First-principles data

monoclinic C20H28MgNa2O26 (space group C2/m) by r2SCAN+rVV10 -> energy above the convex hull 88 meV atom⁻¹, cohesive energy (E_coh) 4.83 eV atom⁻¹, crystallographic density D_x 1.77 g/cm3
orthorhombic Mn2TiO4 (space group Pnma) by r2SCAN+U -> crystallographic density D_x 4.24 g/cm3, formation energy with respect to competing phases 71 meV atom⁻¹; vs experimental value: Mn2TiO4 (β, cubic spinel, Fd-3m): density 4.49 g/cm³ (X-ray density)
Sr2Ca3Bi2Cu4O12 (space group I4/mmm) by r2SCAN meta-GGA -> Cu–O nearest-neighbor distance 1.88 Å, Bi–O nearest-neighbor distance 2.02 Å, Ca–O nearest-neighbor distance 2.44 Å, Sr–O nearest-neighbor distance 2.60 Å
tetragonal CeRh4B4 (space group P4_2/nmc) by r2SCAN meta-GGA -> E_form -0.60 eV atom⁻¹
Mn2CrO5 (space group P-1), (-322) surface, ending in Mn2CrO5 over Mn2CrO5 by r2SCAN meta-GGA -> shift of the outer Cr atoms toward the vacuum, relative to the slab midplane -0.29 Å
triclinic VSe2F5 (space group P-1) by r2SCAN+U+rVV10 -> V–F nearest-neighbor distance 1.75 Å, shortest Se–Se bond length 2.40 Å
tetragonal Co2FeGe (space group P4/mmm) by r2SCAN+SOC -> magnetocrystalline anisotropy constant -0.71 MJ/m³, MCA energy -0.069 meV per magnetic atom, spin magnetisation 1.47 T; vs experimental value: Co2FeGe (full-Heusler, Fm-3m): saturation moment per atom 1.425 μB
hexagonal La3Rh2PdSn3 (space group P-62m) by r2SCAN meta-GGA -> principal component of the electric field gradient at the lanthanum site -8.68 ×10²¹ V/m², η of the EFG at La 0.70, magnitude of e²qQ/h at the La site 43.2 MHz, highest-frequency La NQR line 8.77 MHz, principal component of the electric field gradient at the rhodium site 17.2 ×10²¹ V/m², η of the EFG at Rh 0.00
tetragonal Hg2SnSiP4 (space group I-4), N_{i} by r2SCAN meta-GGA -> ΔV_rel(N_i) 16.3 Å3, Δμ_tot of the cell upon incorporation of a single N atom 1 Bohr magnetons
monoclinic SiSe2 (space group P2_1/c), Al_{Si}, at (0.36, 0.2, 0.36) on a 4e lattice site by r2SCAN+rVV10 with HSE06 band edges (remark: further charges may be stable) -> zero-phonon line for electron capture in charge state 0 2.37 eV, lattice relaxation energy for electron capture by the 0 charge state 0.36 eV, mean phonon energy ħω for electron capture at q = 0 37 meV, classical barrier height E_b for radiationless electron capture at defect charge 0 2.77 eV, photoluminescence peak energy for radiative recombination of a conduction-band electron with the defect in charge state 0 2.00 eV, FWHM at 300 K of the luminescence from electron capture by a centre of charge 0 0.35 eV
monoclinic C16H12N8PdPtS4 (space group C2/m) by r2SCAN+rVV10 -> VB1–VB2 splitting 0.42 eV
tetragonal In3Sn(100) surface (space group I4/mmm), thickness t = 4.7 Å by HSE06 hybrid DFT (remark: doubtful) -> electronic DOS in a window of about ±0.2 eV centered on the Fermi energy 0.431 states/eV per atom
hexagonal Hf5Al3C (space group P6_3/mcm) by r2SCAN meta-GGA -> 5d orbital population per Hf atom (occupied states) 3.0, band center ε_5d − E_F of occupied Hf states -2.01 eV, 3p orbital population per Al atom (occupied states) 2.4, band center ε_3p − E_F of occupied Al states -2.13 eV, 2p orbital population per C atom (occupied states) 3.3, band center ε_2p − E_F of occupied C states -3.24 eV
Ga(OH)3 (space group R-3) by r2SCAN meta-GGA -> theoretical minimum vertical gap between the valence and conduction bands 5.01 eV
Ga8AsP3Sb4 (space group C2) by HSE06 hybrid DFT -> theoretical minimum direct band gap 1.441 eV
rhombohedral Ta2Nb3W (space group R-3m) by HSE06 hybrid DFT -> theoretical VBM–CBM gap 0.00 eV